Crystal	Symmetry	Case	Method	Remark	Result	experiment
Cu<sub>2</sub>CdSiSe<sub>2</sub>S<sub>2</sub>	Pmn2<sub>1</sub>, orthorhombic	V<sub>S</sub> center	the study of a defect in HSE06 (with r2SCAN+rVV10's lattice and size correction)	-	defect acceptor ionization energy E<sub>A</sub> − E<sub>V</sub> calculated with HSE06 1.45 eV; distance of the deepest anion-vacancy transition level from the closest band edge in HSE06 0.46 eV	-
Ni(VO)<sub>2</sub>(PO<sub>4</sub>)<sub>2</sub>	P2<sub>1</sub>/c, monoclinic	600 K	r2SCAN+U	-	lattice thermal conductivity along the a axis within a single 100 nm grain 2.6 W m-1 K-1; lattice thermal conductivity along the b axis within a single 100 nm grain 2.6 W m-1 K-1; lattice contribution to the thermal conductivity along c within one grain of size 100 nm 2.2 W m-1 K-1	-
Hg<sub>2</sub>IBr<sub>3</sub>	Pmm2, orthorhombic	-	DFT (r2SCAN)	-	r2SCAN E<sub>g</sub> w/o SOC 1.32 eV	-
In4Sn	C2/m	-1.5% biaxial strain in the (001) plane	hybrid DFT (HSE06)	doubtful	E<sub>strain</sub> 4.168 meV atom⁻¹	-
β-FeP<sub>4</sub>	C2/c, monoclinic	conduction electrons	r2SCAN + spin-orbit coupling	The undoped crystal's own electrons and holes change the coefficient by 10 μV/K or more up to 10¹⁸ per cm³ at 900 K, and the second set's often at heavier doping and lower temperature too. Those values hang on the gap, and on giving electrons and holes the same relaxation time. r2SCAN usually makes a gap too narrow	Seebeck coefficient S at T = 900 K and doping concentration 1e+18 cm⁻³ -555 μV/K; Seebeck coefficient S at T = 900 K and doping concentration 1e+19 cm⁻³ -579 μV/K; Seebeck coefficient S at T = 900 K and doping concentration 1e+20 cm⁻³ -386 μV/K; Seebeck coefficient S at T = 900 K and doping concentration 1e+21 cm⁻³ -199 μV/K	-
UAg3Cl2F6	C2/m	-	r2SCAN+U	-	shortest U–F bond length 2.08 Å; shortest Ag–Cl bond length 2.46 Å	-
RbSc(SeO<sub>3</sub>)<sub>2</sub>	P6<sub>3</sub>mc, hexagonal	at the r2SCAN geometry	r2SCAN0	-	calculated smallest valence-to-conduction band separation at the same k-point 7.02 eV	optical gap 4.9 eV (298 K, UV-vis diffuse reflectance)
CaYCuS<sub>3</sub>	Cmcm, orthorhombic	conduction electrons	r2SCAN + spin-orbit coupling	-	Seebeck coefficient S at T = 300 K and doping concentration 1e+18 cm⁻³ -481 μV/K; Seebeck coefficient S at T = 300 K and doping concentration 1e+19 cm⁻³ -285 μV/K; Seebeck coefficient S at T = 300 K and doping concentration 1e+20 cm⁻³ -112 μV/K; Seebeck coefficient S at T = 300 K and doping concentration 1e+21 cm⁻³ -27 μV/K	-
CoZnPF	Cmc2<sub>1</sub>, orthorhombic	-	r2SCAN+rVV10	-	density ρ 6.00 g/cm³; energy relative to the most stable decomposition products 57 meV atom⁻¹; atomisation energy per atom 3.97 eV atom⁻¹; Fermi-level density of states 0.20 per eV per atom	-
double perovskite Sr<sub>2</sub>CaReO<sub>6</sub>	-	-	r2SCAN, with independent particles	-	imaginary refractive index k of the film at 365 nm 0.42; refractive index n of the film at 365 nm 2.85	-
Ni<sub>2</sub>Ge	P6<sub>3</sub>/mmc, hexagonal	-	optPBE-vdW	-	minimum optical phonon frequency ω<sub>min</sub> at the Γ point (imaginary modes negative) 90.25 cm^-1	-
Pd<sub>8</sub>Sn<sub>2</sub>Bi	C2/m, monoclinic	-1.6% strain applied along the [100] axis	BEEF-vdW	-	electronic density of states near the Fermi level (within about 0.4 eV) 0.451 states/eV per atom	-
4H-SiC	P63mc	Ti on Si's site next to a vacancy of Si	hybrid DFT (HSE06)	Ti_Si–v_Si(+1) can rearrange into a lower defect; Ti_Si–v_Si can rearrange into a lower defect; v_Si can rearrange into a lower defect	E<sub>b</sub> (> 0 is attractive) for Ti<sub>Si</sub><sup>×</sup> + V<sub>Si</sub><sup>×</sup> + h⁺ ⇌ (Ti<sub>Si</sub>–V<sub>Si</sub>)<sup>•</sup> -0.02 eV	-
Sc<sub>3</sub>MgN	Cm, monoclinic	-	DFT (r2SCAN)	-	average QTAIM atomic volume of Sc 17.9 Å3	-
Sc<sub>4</sub>In<sub>2</sub>YN<sub>7</sub>	R3m, rhombohedral	-	DFT (r2SCAN)	-	minimum optical phonon frequency ω<sub>min</sub> at the Γ point (imaginary modes negative) 68.51 cm^-1; directionally averaged lattice thermal conductivity κ<sub>L</sub> at 300 K 10.50 W m-1 K-1; lattice thermal conductivity perpendicular to the c axis at 300 K 11.84 W m-1 K-1; c-axis component of the lattice thermal conductivity tensor at 300 K 7.817 W m-1 K-1; lattice thermal conductivity (κ<sub>xx</sub> + κ<sub>yy</sub> + κ<sub>zz</sub>)/3 at 300 K with one isotope per element 10.51 W m-1 K-1	-
CrReO4	C2/m	-	r2SCAN+U	-	chromium phonon band centre 325 cm^-1; rhenium phonon band centre 199 cm^-1; oxygen phonon band centre 498 cm^-1	-
V<sub>2</sub>O<sub>5</sub>	P4/n, tetragonal	-	DFT (r2SCAN)	-	total magnetic moment per atom 0.0 μB/atom	-
Sr2CuO2(CO3)	I-42m	-	DFT (r2SCAN)	-	calculated energy band gap 0.4 eV	-
Sc<sub>4</sub>RhAg<sub>2</sub>In	R-3m, rhombohedral	-	DFT (r2SCAN)	-	real part of the dielectric constant at a wavelength of 633 nm -0.45; optical dielectric constant (imaginary part, 633 nm) 12	-
Mn2PtPdNi2	P4/mmm	at 2 GPa	DFT (r2SCAN)	-	electronic density of states near the Fermi level (within about 0.2 eV) 0.555 states/eV per atom; spin polarization ratio near the Fermi energy -43.75 %; largest single-site spin moment (m<sub>max</sub>) 3.941 μB; orbital moment of the most magnetic element 0.010 μB	-
fluorite CaF<sub>2</sub> (111) covered by thortveitite-type In<sub>2</sub>Si<sub>2</sub>O<sub>7</sub> (110)	-	-	r2SCAN+rVV10	-	interface separation energy 1.06 J m⁻²; shortest interatomic distance across the interface 2.14 Å; dipole-induced potential shift at the interface 0.76 eV	-
Cr<sub>2</sub>AlC	R-3m, rhombohedral	-	DFT (r2SCAN)	-	ω<sub>max</sub> 705 cm^-1; mean phonon frequency 343 cm^-1; Debye temperature from the mean phonon frequency 658 K; largest frequency gap in the phonon band structure 156 cm^-1; zero-point energy (ZPE) 63.8 meV atom⁻¹; gravimetric heat capacity at constant volume (298 K) 0.548 J/g·K	Cr2AlC (211 MAX phase, P63/mmc): Debye temperature 648 K (calorimetric)
half-Heusler TaCoSn	F-43m	at 600 K	DFT (r2SCAN)	-	cutoff frequency for 50% of the phonon heat transport in 100 nm grains 101 cm^-1; cutoff frequency for 90% of the phonon heat transport in 100 nm grains 169 cm^-1	-
SrRhSbO6	P312	-	DFT (r2SCAN)	-	electric field gradient V<sub>zz</sub> at Sr -3.67 ×10²¹ V/m²; electric field gradient asymmetry η at the strontium nucleus 0.00; magnitude of C<sub>Q</sub>(Sr) 27.1 MHz; maximum strontium nuclear quadrupole resonance (NQR) frequency 4.51 MHz; electric field gradient V<sub>zz</sub> at Rh -15.9 ×10²¹ V/m²; electric field gradient asymmetry η at the rhodium nucleus 0.00	-
perovskite CaSnO<sub>3</sub>	-	-	DFT (r2SCAN)	-	high-frequency dielectric constant ε<sub>∞</sub> (r2SCAN) 3.94	-
Y<sub>2</sub>Ru<sub>2</sub>Sn<sub>2</sub>C	C2/m, monoclinic	-	DFT (r2SCAN)	-	Y 4d electron count per atom (filled states) 2.0; Y 4d-band center vs. E<sub>F</sub> (occupied states) -2.51 eV; Ru 4d electron count per atom (filled states) 7.3; Ru 4d-band center vs. E<sub>F</sub> (occupied states) -2.75 eV; Sn 5s electron count per atom (filled states) 1.3; Sn 5s-band center vs. E<sub>F</sub> (occupied states) -8.06 eV	-
La<sub>2</sub>Pt<sub>6</sub>Al	P-3m1, trigonal	-	DFT (r2SCAN)	-	ratio of absorption cross-section to particle volume for a small sphere suspended in water at wavelengths of 400 to 700 nm 12 μm²/μm³; ratio of absorption cross-section to particle volume for a small sphere suspended in water at wavelengths of 700 to 1350 nm 4.9 μm²/μm³	-
trigonal PtS<sub>2</sub> (0001)/rhombohedral ScCl<sub>3</sub> (0001) heterojunction	-	-	r2SCAN+rVV10 with HSE06 band edges	-	valence band step from the substrate to the film 3.00 eV; conduction band step from the substrate to the film -0.95 eV	-
Er<sub>2</sub>Pt/AlN (0001) interface	-	-	DFT (r2SCAN)	-	interface energy 1.26 J m⁻²	-
Ca5MgS6	C2/m	-	DFT (PBEsol)	-	ΔH<sub>f</sub> -2.1 eV atom⁻¹	-
In<sub>2</sub>SbAs	P-4m2, tetragonal	F<sub>i</sub> center	the study of a defect (r2SCAN+rVV10, against HSE06's band edges)	-	defect formation energy at mid-gap under the most favorable growth conditions 0.79 eV; interstitial formation energy at mid-gap (elemental reference) -2.85 eV	-
zincite (ZnO)	-	Mg<sub>Zn</sub>-V<sub>Zn</sub> associate	DFT (r2SCAN)	-	(+/0) CTL above the VBM -0.19 eV; (0/-) CTL above the VBM 0.18 eV; (-/2-) CTL above the VBM 0.56 eV	-